Simulation summary

Calculations on the (10-12) surface plane of hexagonal Zr2MnFe3 (space group P63/mmc, no. 194) with r²SCAN yield a surface energy σ of 2.35 J/m².

With r2SCAN+rVV10, we obtain for Sb(0001) on TiSi(001) (FeB type) a work of separation (WoS) of 0.94 J/m², an adhesion work (no more than twice the surface energy of the metal) of 0.60 J/m², a Young's contact angle of 0 ° and a separation between the metal and substrate slabs of 2.28 Å.

With r²SCAN, we obtain for orthorhombic YMg5Pt2 (space group Immm, no. 71) a 11 component of the elastic stiffness tensor in Voigt notation of 86.8 GPa, a 12 component of the elastic stiffness tensor in Voigt notation of 49.4 GPa, a 13 component of the elastic stiffness tensor in Voigt notation of 67.9 GPa, a 22 component of the elastic stiffness tensor in Voigt notation of 125 GPa, a 23 component of the elastic stiffness tensor in Voigt notation of 39.6 GPa and a 33 component of the elastic stiffness tensor in Voigt notation of 114 GPa.

Calculations on orthorhombic CoGa2IrO8 (space group Cmmm, no. 65) with r2SCAN+U yield a total magnetic moment per atom of 0.00 μB per atom.

With r2SCAN+SOC, we obtain for negative charge carriers (e⁻) in triclinic Sc4Ti3O12 (space group P1, no. 1) a S at carrier concentration 1e+18 cm⁻³ and T = 600 K of -762 μV K⁻¹, a S at carrier concentration 1e+19 cm⁻³ and T = 600 K of -564 μV K⁻¹, a S at carrier concentration 1e+20 cm⁻³ and T = 600 K of -366 μV K⁻¹ and a S at carrier concentration 1e+21 cm⁻³ and T = 600 K of -176 μV K⁻¹.

Calculations on CaSnRuO6 (space group P-31c) with r²SCAN yield a shortest Ru–O bond length of 1.92 Å, a shortest Sn–O bond length of 2.06 Å and a shortest Ca–O bond length of 2.38 Å.

As measured, CoPt (P4/mmm) has a volume of 13.34 Å³/atom (diffraction). With PET-OMat-S (machine-learned potential), we obtain for tetragonal CoPt (space group P4/nmm, no. 129) a cell volume per atom of 13.4 Å³/atom.

With r2SCAN shifted to the HSE06 gap+SOC, we obtain for trigonal TlAgTeCl6 (space group P312, no. 149) a long-wavelength refractive index of 2.11, a clamped-ion dielectric permittivity ε(∞) of 4.46, an optical constant n at 589 nm of 2.26, an optical anisotropy Δn in the long-wavelength limit of 0.023, a Δn(589 nm) of 0.036 and an Abbe value of 8.5.

With r²SCAN, we obtain for CuAu4Zn4 (space group I4/mmm) a principal component of the electric field gradient at the copper site of 2.99 ×10²¹ V/m², an EFG asymmetry parameter η at the Cu site of 0.00, a modulus of the copper nuclear quadrupole coupling e²Qq/h of 15.9 MHz, a frequency of the uppermost Cu NQR line of 7.94 MHz, a principal component of the electric field gradient at the zinc site of 2.37 ×10²¹ V/m² and an EFG asymmetry parameter η at the Zn site of 0.12.

Calculations on cubic Sr6UO8 (space group Fm-3m, no. 225) with r2SCAN+U yield a total magnetic moment per atom of 0.13 μB per atom.

With r2SCAN+rVV10, we obtain for Cs3Sn2Br7 (space group I4/mmm) a ⟨q_Bader⟩(Cs) of 0.87 e, a ⟨q_Bader⟩(Sn) of 1.17 e and a ⟨q_Bader⟩(Br) of -0.71 e.

Calculations on Zr2Cu2Ga3 (space group Cmcm) with r²SCAN yield a ΔHf of -0.51 eV per atom.

With r²SCAN, we obtain for triclinic Sr2(HF2)(PF6)F2 (space group P-1, no. 2) a shortest H–F bond length of 1.14 Å, a shortest P–F bond length of 1.61 Å and a shortest Sr–F bond length of 2.39 Å.

Measurements on Ca2GeS4 (orthorhombic, Pnma) find a density of 2.66 g/cm³ (calculated from X-ray cell). Calculations on orthorhombic Ca2GeS4 (space group Fddd, no. 70) with r2SCAN+rVV10 yield a ΔE_hull of 53 meV atom⁻¹, a cohesive energy Ec of 4.53 eV per atom and a D_calc of 2.70 g/cm^3.

With r2SCAN+U+rVV10, we obtain for NaTl2MnBr6 (space group P-1) a site-resolved magnetic moment (Mn) of 3.99 μ_B.

With r2SCAN+U, we obtain for MgCrBO4 (space group Pnma) an electron effective mass along the c axis of 5.2 m0, an effective mass of electrons along the crystallographic b axis of 8.5 m0 and an effective mass of electrons along the crystallographic a axis of 17 m0.

Calculations on tetragonal IrAu8 (space group I4/mmm, no. 139) with r²SCAN yield a ⟨q_Bader⟩(Ir) of 0.00 e and a ⟨q_Bader⟩(Au) of 0.00 e.

With r2SCAN+rVV10, we obtain for triclinic KSbH2Br8 (space group P-1, no. 2) an effective mass of holes in a direction inclined at 8° to [1−11] of 2.5 m0, an effective mass of holes in a direction inclined at 17° to [110] of 3.8 m0 and an effective mass of holes in a direction inclined at 4° to [011] of 10 m0.

Calculations on tetragonal Ni15PdAl4 (space group P4/mmm, no. 123) with r2SCAN+SOC yield a spin-only magnetisation of 0.32 T.

Calculations on triclinic AlPS2Se2 (space group P1, no. 1) with LDA yield a ΔHf of -0.50 eV per atom.

With HSE06, we obtain for rhombohedral AgScSe2 (space group R3m, no. 160) a calculated electronic band gap of 1.73 eV.

Calculations on tetragonal CmSiO4 (space group I41/amd, no. 141) with r²SCAN yield a n(O 2p) per atom summed over filled states of 4.9 and a centroid of the occupied O 2p PDOS (EF = 0) of -2.57 eV.

With r2SCAN+rVV10, we obtain for tetragonal Mn3Ga(001) deposited on cubic LaMg2(100) a work of interfacial separation of 2.15 J/m², a shortest distance across the interface of 2.65 Å and a contact potential Vc of 1.24 eV.

Calculations on trigonal La2Cu4ZnSn (space group P-3m1, no. 164) with r²SCAN yield a ⟨q_Bader⟩(La) of 1.41 e, a ⟨q_Bader⟩(Cu) of -0.57 e, a ⟨q_Bader⟩(Zn) of -0.13 e and a ⟨q_Bader⟩(Sn) of -0.44 e.